{"compound": "TaNi3", "space_group": "Pm-3m", "method": "HSE06", "cell volume per atom [A^3/atom]": 12.1, "experiment": "TaNi3 (Pmmn): volume = 12.34 Å³/atom (diffraction)"}
{"compound": "C14H12N2O4Pb", "space_group": "P-1", "method": "r²SCAN+rVV10", "cell volume per atom [A^3/atom]": 9.8}
{"compound": "PtNi3Ce4", "space_group": "Pmm2", "method": "r2SCAN", "cell volume per atom [A^3/atom]": 21.7}
{"compound": "Mo2ZnCu2O8", "space_group": "P21/c", "method": "r2SCAN", "cell volume per atom [A^3/atom]": 13.7}
{"compound": "L12 Ir3Ti", "method": "LDA", "cell volume per atom [A^3/atom]": 13.9, "experiment": "volume = 14.21 Å³/atom (diffraction)"}
{"compound": "PbK2GeBr6", "space_group": "R3", "method": "MS-B86bl", "cell volume per atom [A^3/atom]": 40.9}
{"compound": "CaV3O6", "space_group": "C2/m", "method": "r2SCAN", "cell volume per atom [A^3/atom]": 12.0}
{"compound": "Bi2O(SeO3)Se", "space_group": "P21", "method": "r²SCAN+rVV10", "cell volume per atom [A^3/atom]": 16.9}
{"compound": "BiTiZr", "space_group": "I4/mmm", "method": "r²SCAN+rVV10", "cell volume per atom [A^3/atom]": 21.8}
{"compound": "Tl3Pu2Br8", "space_group": "C2/m", "method": "r²SCAN+U", "cell volume per atom [A^3/atom]": 39.5}
{"compound": "Zn3AgZr4", "space_group": "P4/mmm", "method": "r2SCAN", "cell volume per atom [A^3/atom]": 18.9}
{"compound": "Cu7Co", "space_group": "I4/mmm", "method": "PBEsol", "cell volume per atom [A^3/atom]": 11.3}
{"compound": "C4H4GaI3N2", "space_group": "P-1", "system": "under 4 GPa", "method": "rVV10", "cell volume per atom [A^3/atom]": 15.9, "experiment": "C4H4GaI3N2 (P-1) at ambient pressure: volume = 19.56 Å³/atom (123 K, diffraction)"}
{"compound": "Rb2TmTe3O12", "space_group": "R-3m", "method": "r2SCAN", "cell volume per atom [A^3/atom]": 15.8}
{"compound": "magnesium germanium nitride", "space_group": "I-42d", "system": "(110) plane strained biaxially by -3.6%", "method": "LDA", "cell volume per atom [A^3/atom]": 11.0}
{"compound": "Pd6Si", "space_group": "P4/mmm", "system": "at 2 GPa", "method": "r2SCAN", "cell volume per atom [A^3/atom]": 14.9}
{"compound": "Ac2NdCs3Te6", "space_group": "C2/m", "method": "r²SCAN+rVV10", "cell volume per atom [A^3/atom]": 44.1}
{"compound": "tetragonal barium tungstate", "method": "PET-MAD-S 1.6 (machine-learned potential)", "cell volume per atom [A^3/atom]": 16.8}
{"compound": "TaVRu2", "space_group": "I4/mmm", "method": "PBEsol", "cell volume per atom [A^3/atom]": 14.4}
{"compound": "AsP2O7", "space_group": "P1", "method": "r2SCAN", "cell volume per atom [A^3/atom]": 12.5}
{"compound": "copper germanium sulfide", "space_group": "Cmc21", "method": "PET-OMat-S (machine-learned potential)", "cell volume per atom [A^3/atom]": 18.8}
{"compound": "GaPtSi2", "space_group": "P-3m1", "method": "r2SCAN", "cell volume per atom [A^3/atom]": 16.7}
{"compound": "orthorhombic lead(II) oxide", "system": "(100) plane strained biaxially by +0.5%", "method": "r²SCAN+rVV10", "cell volume per atom [A^3/atom]": 19.4, "experiment": "unstrained PbO (Pbcm): volume = 19.22 Å³/atom (diffraction)"}
{"compound": "CuPt-ordered InAs0.5P0.5", "method": "r²SCAN+rVV10", "cell volume per atom [A^3/atom]": 26.8}